* Fe2NiPb (space group P4/mmm): DFT (LDA) cell volume per atom 13.1 A^3/atom
* Na2H16SO12 (space group P-1), (001) plane strained biaxially by +2.25%: rVV10 cell volume per atom 8.8 A^3/atom; vs observed: unstrained Na2H16SO12 (P-1): volume = 8.45 Å³/atom (293 K, diffraction)
* PdAuIn4 (space group P4/mmm): DFT-PBEsol cell volume per atom 22.3 A^3/atom
* InMgCa (space group P4/nmm), at 1 GPa: DFT-HSE06 cell volume per atom 27.5 A^3/atom
* Rh2Ho (space group Fd-3m): DFT-r2SCAN cell volume per atom 17.3 A^3/atom; vs observed: volume = 17.06 Å³/atom (diffraction)
* MoBa3NaO6 (space group C2/c): r2SCAN+U cell volume per atom 16.4 A^3/atom
* Al2AgTi (space group P4/mmm): DFT-r2SCAN cell volume per atom 15.9 A^3/atom
* WLiRbO4 (space group I-4): DFT-PBEsol cell volume per atom 18.6 A^3/atom